First-principles data

r²SCAN run on cubic La12Co6In (Im-3) finished: density = 6.69 g/cm³, cohesive energy = 4.18 eV/atom, states at Fermi level = 0.83 per eV per atom
mBJ run on Na2AgAs (Cmcm) finished: theoretical excess of the least direct gap over the band gap in mBJ = 0.16 eV
PBEsol run on orthorhombic SrSi (Cmcm), lattice fixed to that of CaSi (remark: doubtful) finished: mean Fermi velocity = 3.403 10⁵ m/s
r²SCAN run on orthorhombic Th4Ir5Pd3 (Pmmm) finished: volume = 20.2 Å³/atom
PBE run on tetragonal Ga2AlNAs2 (I-4m2) finished: lowest optical phonon at the zone centre (negative if imaginary) = 83.33 cm⁻¹
PBEsol+DMFT at 600 K with a fixed double counting, paramagnetic run on Co3Si (Fm-3m), double counting: fixed, kelvin: 600 finished: paramagnet's gap by DMFT = 0.0 eV, paramagnet's largest lasting local moment along one axis by DMFT = 1.6 μB, largest instantaneous local moment along one axis by DMFT = 1.86 μB [experiment: Co3Si (phase not stated): band gap 0 eV (metallic, no gap)]
r²SCAN run on CsCuSe3 (P-1) finished: density = 4.77 g/cm³, cohesive energy = 2.97 eV/atom
Stillinger-Weber (force field) run on trigonal CdZn2Se2Te (P3m1) (remark: without LO-TO splitting) finished: highest zone-center phonon = 314 cm-1
PBEsol on HSE06 bands with spin–orbit coupling run on hexagonal CdS (P63/mmc) (remark: doubtful: the result may have an error that comes from the set-up or the analysis) finished: hole mobility at 300 K (mean over directions) = 17.44 cm²/(V s), hole mobility at 300 K (in the basal plane) = 20.26 cm²/(V s), hole mobility at 300 K (along c) = 11.81 cm²/(V s) [experiment: CdS (P63mc): hole mobility 0.005 m²/(V s) (300 K, pure), hole mobility 15 cm²/(V s) (in the basal plane, 295 K, drift mobility, time of flight); CdS (hexagonal, P63mc): hole mobility 50 cm²/(V s) (300 K, highest reported)]
r²SCAN run on tetragonal Cs3Hg2F7 (I4/mmm) finished: magnetic moment = 0.00 μB/atom
phonons alone in r2SCAN, at 300 K run on B2 LuZn (Pm-3m) finished: mean free path of electrons at 300 K in r2SCAN = 5.6 nm
at 0 K, r2SCAN run on rhombohedral Zn2In(BO3)I2 (R3) finished: largest clamped Pockels coefficient r = 16.21 pm/V, clamped n³r in the best direction = 112.6 pm/V, largest clamped n³r over the permittivity along the field = 13.33 pm/V
GFN1-xTB (tight binding) run on cubic ordered Sn0.125Si0.875 (P-43m), biaxially strained by -0.5% in the (001) plane finished: lowest optical phonon at the zone centre (negative if imaginary) = 70.58 cm⁻¹
r2SCAN with independent particles and HSE06's gap, at long wavelengths run on trigonal TiSnO3 (P-31m) finished: long-wave birefringence by independent particles = 0.110, long-wave refractive index by independent particles = 1.92
HSE06 run on cubic LiScPdSn (F-43m) finished: theoretical least direct gap = 1.18 eV, density = 6.75 g/cm³
r2SCAN+rVV10 run on Rb6Po2S (Pnma) finished: theoretical band gap = 1.86 eV
r²SCAN run on cubic LuNi3S4 (Pm-3n), nonmagnetic calculation finished: density = 6.25 g/cm³, cohesive energy = 4.69 eV/atom, states at Fermi level = 0.504 per eV per atom
PBE run on zinc-blende ZnTe finished: volume = 29.3 Å³/atom [experiment: volume 28.22 Å³/atom (diffraction)]
RPBE run on AcPdBi2 (P4/nmm), (001) surface finished: adsorption energy of C by RPBE = 4.08 eV, adsorption energy of CH3 by RPBE = 1.13 eV, adsorption energy of C less that of CH3 by RPBE = 2.96 eV
r²SCAN run on BaNa2S2 (P-3m1), (11-20) surface, 11.4 Å film finished: theoretical band gap = 2.88 eV
PBEsol run on rhombohedral AgHf2N3 (R-3m), (11-20) slab, 6.5-Å-thick slab finished: mean distance to the nearest neighbour = 2.023 Å, distance between the film's outermost nuclei = 5.082 Å, shortest distance between two atoms = 1.979 Å
PBE run on cubic ordered KI0.25Br0.75 (Pm-3m) finished: volume = 40.0 Å³/atom
LDA run on CdZn3O4 (P3m1) (remark: doubtful: the gap is so narrow that the bands may be crossed or inverted) finished: theoretical band gap = 0.10 eV [experiment: CdZn3O4 (alloy, P63mc): band gap 2.46 eV (film, near-band-edge luminescence)]
PBEsol run on rhombohedral ZnSiN2 (R-3m) finished: elastic Debye temperature = 752.5 K